r2SCAN run on Dy2ReC2 (space group Pnma) finished: average partial charge on dysprosium by Bader partitioning = 1.62 e, average partial charge on rhenium by Bader partitioning = 0.10 e, average partial charge on carbon by Bader partitioning = -1.67 e
an estimate of Ce³⁺'s light (PBEsol ΔSCF and a learned potential's force constants) run on Ba2Si3O8 (space group #4) finished: Ce(III) luminescence Stokes shift (est.) = 0.21 eV, estimated FWHM of each of the two Ce³⁺ emission bands at 300 K = 184 meV
r2SCAN+rVV10 run on CsCu2I3 (space group Cmcm) finished: number of 5p electrons per cesium atom in filled states = 6.0, normalized first moment of the occupied Cs 5p projected density of states about the VBM = -8.84 eV, number of 3d electrons per copper atom in filled states = 9.9, normalized first moment of the occupied Cu 3d projected density of states about the VBM = -1.66 eV, number of 5p electrons per iodine atom in filled states = 5.5, normalized first moment of the occupied I 5p projected density of states about the VBM = -3.14 eV
r2SCAN+rVV10 with HSE06 band edges run on Ag(111) on InTaO4(010) (wolframite structure) finished: n-type Schottky barrier = 2.21 eV
HSE06 run on BaCdGe (space group #194), on the lattice of BaAuGe finished: density of states within about 0.2 eV of the Fermi energy = 0.219 states/eV per atom
mBJ run on rock-salt CrN (space group Fm-3m), on the r2SCAN structure finished: calculated min. direct gap = 1.33 eV
r2SCAN+rVV10 with HSE06 band edges run on Hf2TiS6 (space group #12), V_S center, site 4i at 0.37 0 0.98, in the growth that favours it most (remark: further charges may be stable) finished: charge-state +1 formation energy (EF at the VB maximum) = 0.69 eV
r2SCAN+rVV10 run on CsRbAg2HfTe4 (space group #3) finished: electric field gradient Vzz at Cs = -2.54 ×10²¹ V/m², electric field gradient asymmetry η at the cesium nucleus = 0.37, magnitude of the Cs quadrupole coupling constant = 0.210 MHz, position of the highest-frequency peak in the cesium NQR spectrum = 0.044 MHz, electric field gradient Vzz at Rb = -1.80 ×10²¹ V/m², electric field gradient asymmetry η at the rubidium nucleus = 0.54
r2SCAN run on RhBiAs (space group #14) (remark: metallic, and in good metals electrons carry most of the heat) finished: K/μ = 1.79, longitudinal elastic wave velocity (vl) = 4.44 km s⁻¹, transverse speed of sound = 2.51 km s⁻¹, vm = 2.79 km s⁻¹, Debye temperature = 302 K, κL,min = 0.69 W/(m·K)
r2SCAN run on WRu5Si4 (space group #123) finished: electric field gradient Vzz at W = 10.1 ×10²¹ V/m², electric field gradient asymmetry η at the tungsten nucleus = 0.00
r2SCAN with HSE06 band edges run on MoRh3–3C-SiC(110) interface (remark: this method failed its lab check) finished: n-type Schottky barrier = 0.71 eV, p-type Schottky barrier = 1.51 eV
r2SCAN+U run on SrMoxGe1−xO3 (x = 0.5) (space group #123), random solid solution finished: mean nearest-neighbour Mo–O distance = 2.02 Å, mean nearest-neighbour Ge–O distance = 1.91 Å
PBEsol+U run on Sr2BiIrO6 (space group #148) finished: total (electronic + ionic) dielectric constant = 52.5
r2SCAN run on ZnInGaSe2S2 (space group P1) finished: centre of the most intense infrared absorption band = 297 cm-1, integrated intensity of the strongest infrared absorption band = 328 km/mol, ΣI_IR = 1795 km/mol, largest ωLO among the polar modes = 363 cm-1
r2SCAN+rVV10 run on Fr2KYbCl6 (space group #225) finished: net magnetization = 0.035 T
r2SCAN+rVV10 run on a-Zr0.37Al0.34Ta0.29O1.98 (remark: a learned potential made the glass; this method failed its lab check; its conductivities tend to be low) finished: diffuson thermal conductivity (Allen-Feldman) at 300 K = 0.888 W/(m·K), thermal diffusivity coefficient at 300 K = 0.370 mm²/s